Simulation summary

| compound | space group | case | experiment | functional | remark | result |
|---|---|---|---|---|---|---|
| rhombohedral In7Te10 | #155 | - | - | r2SCAN+rVV10, quasi-harmonic to first order, at constant pressure, with the electrons' part, if any | - | heat capacity at constant pressure at room temperature (r2SCAN) 415 J/(mol K) |
| monoclinic Ru2CoNi2 | #12 | - | - | PBEsol+DMFT | - | electronic specific heat coefficient Cel/T 58.05 mJ/(mol K²) |
| Au10In3 alloyed with Pd at 8 of 20 Au positions | - | - | - | r2SCAN | - | volume change on formation from the elements -8.07 %; formation enthalpy -0.3246 eV/atom; E(compound) − E(competing phases) -0.0085 eV/atom |
| hexagonal Mg2Co3Ga | #194 | - | - | r2SCAN | - | convex hull distance ΔE_hull 9 meV per atom; E_coh per atom 3.54 eV atom⁻¹; DOS(EF) 0.32 per eV per atom; band-structure Sommerfeld coefficient γ_band 4.56 mJ/(mol K²); ρ 5.89 g/cm³ |
| VB2 | R-3m | - | VB2 (P6/mmm): linear thermal expansion coefficient = 7.6 10⁻⁶/K (300 to 1300 K), linear thermal expansion coefficient = 4.7 10⁻⁶/K (in the basal plane, 300 K, high-temperature X-ray powder diffraction), linear thermal expansion coefficient = 7.6 10⁻⁶/K, heat capacity = 46.98 J/(mol K) (298 K) | PBEsol | - | lowest optical-branch frequency at the BZ center (negative for an imaginary mode) 394.4 cm⁻¹; mean linear expansion coefficient α at room temperature 4.723 10⁻⁶/K; in-plane (⊥ c) coefficient of linear thermal expansion at room temperature 4.416 10⁻⁶/K; αc at room temperature 5.336 10⁻⁶/K; Grüneisen parameter at room temperature 1.124; CP(T = 300 K) 49.23 J/(mol K) |
| NaBa3NbO6 | R-3c | - | - | r2SCAN | - | CV,m at 50 K 57 J/(mol K); CV,m at 100 K 126 J/(mol K); CV,m at 200 K 202 J/(mol K); CV,m at 298 K 235 J/(mol K); CV,m at 600 K 263 J/(mol K); CV,m at 1000 K 271 J/(mol K) |
| rhombohedral Ba2Mg15Zn2 | #166 | - | - | r2SCAN | - | convex hull distance ΔE_hull 60 meV per atom; E_coh per atom 1.76 eV atom⁻¹; DOS(EF) 0.48 per eV per atom; band-structure Sommerfeld coefficient γ_band 21.5 mJ/(mol K²); ρ 2.64 g/cm³ |
| orthorhombic WMoO5 | #38 | under 2 GPa pressure | - | PBEsol+DMFT | - | electronic specific heat coefficient Cel/T 8.785 mJ/(mol K²) |
| hexagonal Y6WTe2 | #189 | - | - | r2SCAN+rVV10 | - | convex hull distance ΔE_hull 108 meV per atom; E_coh per atom 5.00 eV atom⁻¹; DOS(EF) 0.80 per eV per atom; band-structure Sommerfeld coefficient γ_band 17.01 mJ/(mol K²); ρ 6.48 g/cm³; formation energy with SOC -0.601 eV atom⁻¹ |
| calcite-type MgCO3 | - | under 10 GPa pressure | MgCO3 (R-3c) at ambient pressure: heat capacity = 76.21 J/(mol K) (298 K), standard entropy = 65.7 J/(mol K) (298 K); MgCO3 (calcite, R-3c) at ambient pressure: linear thermal expansion coefficient = 11 10⁻⁶/K (single value for anisotropic crystal); MgCO3 (magnesite, R-3c) at ambient pressure: Grüneisen parameter = 1.4 (macroscopic thermodynamic value) | PET-OMAD-S (machine-learned potential) | - | lowest optical-branch frequency at the BZ center (negative for an imaginary mode) 226.3 cm⁻¹; mean linear expansion coefficient α at room temperature 5.687 10⁻⁶/K; Grüneisen parameter at room temperature 0.937; CP(T = 300 K) 72.70 J/(mol K); S at 298.15 K 58.40 J/(mol K) |
| orthorhombic Y2Au3Al | #69 | - | - | r2SCAN | - | convex hull distance ΔE_hull 56 meV per atom; E_coh per atom 4.53 eV atom⁻¹; DOS(EF) 0.62 per eV per atom; band-structure Sommerfeld coefficient γ_band 8.76 mJ/(mol K²); ρ 10.38 g/cm³; formation energy with SOC -0.882 eV atom⁻¹ |
| tetragonal Ga4Sb3As | #121 | - | - | r2SCAN+rVV10 | - | CV,m at 50 K 67.2 J/(mol K); CV,m at 100 K 131.2 J/(mol K); CV,m at 200 K 176.8 J/(mol K); CV,m at 298 K 188.8 J/(mol K); CV,m at 600 K 196.8 J/(mol K); CV,m at 1000 K 198.4 J/(mol K) |
| tetragonal MoNi5Zn4 | #123 | - | - | r2SCAN | - | convex hull distance ΔE_hull 11 meV per atom; E_coh per atom 3.68 eV atom⁻¹; DOS(EF) 0.42 per eV per atom; band-structure Sommerfeld coefficient γ_band 10.0 mJ/(mol K²); ρ 9.14 g/cm³ |
| non-crystalline lanthanum hafnium zirconium oxide (Hf/(La+Hf+Zr) = 0.37, Zr/(La+Hf+Zr) = 0.17) | - | - | - | r2SCAN+rVV10 | a learned potential made the glass | vibrational entropy at room temperature 2.73 k_B per atom; zero-point energy 59.2 meV per atom |
| Ru5Ni5IrCo | Imm2 | - | - | PBEsol+DMFT | - | electronic specific heat coefficient Cel/T 77.39 mJ/(mol K²) |
| non-crystalline hafnium aluminum oxide (Al/(Hf+Al) = 0.3) | - | - | - | r2SCAN+rVV10 | a learned potential made the glass | vibrational entropy at room temperature 2.21 k_B per atom; zero-point energy 73.8 meV per atom |
| tetragonal RhPt | #129 | - | - | PBEsol+DMFT | - | electronic specific heat coefficient Cel/T 8.880 mJ/(mol K²) |
| orthorhombic DyNiAl4 | #63 | - | - | r2SCAN | - | convex hull distance ΔE_hull 0.0 meV per atom; DOS(EF) 0.32 per eV per atom; band-structure Sommerfeld coefficient γ_band 4.56 mJ/(mol K²); ρ 5.37 g/cm³ |
| monoclinic Sc2CrMn3 | #5 | - | - | r2SCAN | - | convex hull distance ΔE_hull 18 meV per atom; E_coh per atom 3.62 eV atom⁻¹; DOS(EF) 0.82 per eV per atom; band-structure Sommerfeld coefficient γ_band 11.58 mJ/(mol K²); ρ 4.83 g/cm³ |
| hexagonal CoCN2 | #194 | - | - | PBEsol+DMFT | - | electronic specific heat coefficient Cel/T 4.584 mJ/(mol K²) |
| orthorhombic Cd3ZnO4 | #31 | - | - | r2SCAN | - | CV,m at 50 K 50.4 J/(mol K); CV,m at 100 K 88.0 J/(mol K); CV,m at 200 K 141.6 J/(mol K); CV,m at 298 K 167.2 J/(mol K); CV,m at 600 K 190.4 J/(mol K); CV,m at 1000 K 196.0 J/(mol K) |
| monoclinic Ba6BiSe2Br3 | #12 | - | - | r2SCAN+rVV10 | - | convex hull distance ΔE_hull 19 meV per atom; E_coh per atom 4.16 eV atom⁻¹; DOS(EF) 0.37 per eV per atom; band-structure Sommerfeld coefficient γ_band 10.4 mJ/(mol K²); ρ 5.26 g/cm³; formation energy with SOC -2.006 eV atom⁻¹ |
| FeNi2RhN | P4/mmm | - | - | r2SCAN | - | convex hull distance ΔE_hull 59 meV per atom; E_coh per atom 4.89 eV atom⁻¹; DOS(EF) 0.78 per eV per atom; band-structure Sommerfeld coefficient γ_band 9.15 mJ/(mol K²); ρ 8.88 g/cm³ |
| CsCl-type RuAl | - | - | - | PBEsol+DMFT | - | electronic specific heat coefficient Cel/T 4.586 mJ/(mol K²) |